DFT results

CsCrCl3 (space group Cmcm) / r2SCAN+U / volume: 28.7 Å³/atom; vs expt.: CsCrCl3 (P63mc): volume = 28.38 Å³/atom (diffraction)